First-principles data

## C2PN3Cl4 in Cmcm, No. 63
r2SCAN+rVV10 results
shear modulus: 5.2 GPa
Young's modulus: 13.7 GPa
Poisson ratio: 0.32
density: 2.09 g/cm³
hydrostatic bulk modulus: 12.3 GPa
universal anisotropy index: 4.2

## CaCr4(PO4)4 in P1, No. 1
r2SCAN+U results
shear modulus: 45.4 GPa
Young's modulus: 113 GPa
Poisson ratio: 0.24
density: 3.40 g/cm³
hydrostatic bulk modulus: 64.1 GPa
universal anisotropy index: 1.6

## Li4Ca(BO3)2 in Pnnm, No. 58
r²SCAN results
shear modulus: 38.5 GPa
Young's modulus: 101 GPa
Poisson ratio: 0.31
density: 2.40 g/cm³
hydrostatic bulk modulus: 85.7 GPa
universal anisotropy index: 0.48

## Th2O2S in P-3m1, No. 164
r²SCAN results
shear modulus: 73 GPa
Young's modulus: 184 GPa

## VCoRuIr in Pmmm, No. 47
r²SCAN results
shear modulus: 145 GPa
Young's modulus: 369 GPa
Poisson ratio: 0.27
density: 13.1 g/cm³
hydrostatic bulk modulus: 272 GPa
universal anisotropy index: 1.1

## Ca2Y2Rh3 in R-3m, No. 166
r²SCAN results
shear modulus: 24.9 GPa
Young's modulus: 65.8 GPa
Poisson ratio: 0.32
density: 5.87 g/cm³
hydrostatic bulk modulus: 59.4 GPa
universal anisotropy index: 2.0

## Sr3Ga2Ge2 in Immm, No. 71
r²SCAN results
shear modulus: 34.6 GPa
Young's modulus: 82.7 GPa
Poisson ratio: 0.19
density: 4.73 g/cm³
hydrostatic bulk modulus: 45.0 GPa
universal anisotropy index: 0.15

## Ti4MoC4N in R-3m, No. 166
r²SCAN results
shear modulus: 208 GPa
Young's modulus: 503 GPa
Poisson ratio: 0.21
density: 5.79 g/cm³
hydrostatic bulk modulus: 289 GPa
universal anisotropy index: 0.03

## C30H26Cu3N4O10 in P-1, No. 2
r2SCAN+rVV10 results
shear modulus: 4.2 GPa
Young's modulus: 11.2 GPa
Poisson ratio: 0.34
density: 1.90 g/cm³
hydrostatic bulk modulus: 9.8 GPa
universal anisotropy index: 5.0

## CaZr4N5 in Immm, No. 71
r²SCAN results
shear modulus: 160 GPa
Young's modulus: 390 GPa
Poisson ratio: 0.22
density: 6.37 g/cm³
hydrostatic bulk modulus: 230 GPa
universal anisotropy index: 0.09

## HfTiRh4Zn2 in P4/mmm, No. 123
r²SCAN results
shear modulus: 89.4 GPa
Young's modulus: 234 GPa
Poisson ratio: 0.31
density: 11 g/cm³
hydrostatic bulk modulus: 206 GPa
universal anisotropy index: 0.15

## TiRh4Zn2In in P4/mmm
r²SCAN results
shear modulus: 85.2 GPa
Young's modulus: 223 GPa
Poisson ratio: 0.31
density: 10.2 g/cm³
hydrostatic bulk modulus: 196 GPa
universal anisotropy index: 0.29

## Mg2Au6Ga in P42/mnm
r²SCAN results
shear modulus: 21.1 GPa
Young's modulus: 59.8 GPa
Poisson ratio: 0.42
density: 14 g/cm³
hydrostatic bulk modulus: 119 GPa
universal anisotropy index: 0.51

## Zr10Al3Sb3 in P-62m, No. 189
r²SCAN results
shear modulus: 63.7 GPa
Young's modulus: 161 GPa
Poisson ratio: 0.26
density: 6.50 g/cm³
hydrostatic bulk modulus: 113 GPa
universal anisotropy index: 0.16

## tetragonal Ba2MgSi2O7
r²SCAN results
shear modulus: 43.7 GPa
Young's modulus: 113 GPa
Poisson ratio: 0.29
density: 4.24 g/cm³
hydrostatic bulk modulus: 90.2 GPa
universal anisotropy index: 0.05
measured: Ba2MgSi2O7 (C2/c): bulk modulus 85 GPa (high-pressure synchrotron X-ray diffraction); Ba2MgSi2O7 (phase not stated): density 4.26 g/cm³ (Eu-doped)

## C12H12N4 in P21/c, No. 14
r2SCAN+rVV10 results
shear modulus: 5.2 GPa
Young's modulus: 13.8 GPa
Poisson ratio: 0.33
density: 1.48 g/cm³
hydrostatic bulk modulus: 13.5 GPa
universal anisotropy index: 3.1

## K2NiF4-type Ca2GeO4
r²SCAN results
shear modulus: 96.2 GPa
Young's modulus: 239 GPa
Poisson ratio: 0.24
density: 4.42 g/cm³
hydrostatic bulk modulus: 155 GPa
universal anisotropy index: 0.04
measured: density 4.42 g/cm³ (K2NiF4 type, 298 K, X-ray density, X-ray powder diffraction)

## NiV(PO4)2 in P21/m, No. 11
r2SCAN+U results
shear modulus: 57.6 GPa
Young's modulus: 137 GPa
Poisson ratio: 0.19
density: 3.73 g/cm³
hydrostatic bulk modulus: 70.2 GPa
universal anisotropy index: 0.30

## Nb2MnAl5 in P-4m2, No. 115
r²SCAN results
shear modulus: 96 GPa
Young's modulus: 230 GPa

## Sr2CuAgAs2 in P-6m2, No. 187
r²SCAN results
shear modulus: 38.9 GPa
Young's modulus: 95.6 GPa
Poisson ratio: 0.23
density: 5.79 g/cm³
hydrostatic bulk modulus: 56.4 GPa
universal anisotropy index: 0.29

## Sc5Ga5Al2 in C2/m, No. 12
r²SCAN results
shear modulus: 54.5 GPa
Young's modulus: 134 GPa
Poisson ratio: 0.23
density: 4.68 g/cm³
hydrostatic bulk modulus: 81.4 GPa
universal anisotropy index: 1.2

## Sr3Pd2Ga9 in Immm, No. 71
r²SCAN results
shear modulus: 40.8 GPa
Young's modulus: 98.5 GPa
density: 6.51 g/cm³

## La2RhPt3Zn4 in P-4m2, No. 115
r²SCAN results
shear modulus: 20.2 GPa
Young's modulus: 57.2 GPa
Poisson ratio: 0.42
density: 10.7 g/cm³
hydrostatic bulk modulus: 116 GPa
universal anisotropy index: 0.33

## SrMg11Pd in C2/m, No. 12
r²SCAN results
shear modulus: 18.8 GPa
Young's modulus: 48.9 GPa
Poisson ratio: 0.30
density: 2.52 g/cm³
hydrostatic bulk modulus: 40.6 GPa
universal anisotropy index: 1.0

## Mg4NiAu3 in P4/mmm, No. 123
r²SCAN results
shear modulus: 36.2 GPa
Young's modulus: 96.3 GPa
Poisson ratio: 0.33
density: 9.36 g/cm³
hydrostatic bulk modulus: 93.9 GPa
universal anisotropy index: 2.5

## Sc2TaPt9 in P4/mmm
r²SCAN results
shear modulus: 108 GPa
Young's modulus: 282 GPa
Poisson ratio: 0.30
density: 17.8 g/cm³
hydrostatic bulk modulus: 237 GPa
universal anisotropy index: 0.35

## Mn2Ni in Immm, No. 71
r²SCAN results
shear modulus: 53 GPa
Young's modulus: 137 GPa

## Pd2Ag in C2/m, No. 12
r²SCAN results
shear modulus: 44.6 GPa
Young's modulus: 122 GPa
Poisson ratio: 0.37
density: 11.3 g/cm³
hydrostatic bulk modulus: 152 GPa
universal anisotropy index: 0.47

## TiRhSn in P63/mmc, No. 194
r²SCAN results
shear modulus: 49.3 GPa
Young's modulus: 134 GPa
Poisson ratio: 0.36
density: 8.88 g/cm³
hydrostatic bulk modulus: 155 GPa
universal anisotropy index: 0.67

## SrCaRh2Si2 in P4mm, No. 99
r²SCAN results
shear modulus: 36.6 GPa
Young's modulus: 85.6 GPa
Poisson ratio: 0.17
density: 4.84 g/cm³
hydrostatic bulk modulus: 24.4 GPa
universal anisotropy index: 5.0

## Nb2NiSe2S4 in C2/m
r2SCAN+rVV10 results
shear modulus: 23.8 GPa
Young's modulus: 60.8 GPa
Poisson ratio: 0.28
density: 4.94 g/cm³
hydrostatic bulk modulus: 33.9 GPa
universal anisotropy index: 5.7

## Zn2TeF8 in C2/m
r²SCAN results
shear modulus: 22.8 GPa
Young's modulus: 61.8 GPa
Poisson ratio: 0.35
density: 4.73 g/cm³
hydrostatic bulk modulus: 67.9 GPa
universal anisotropy index: 1.9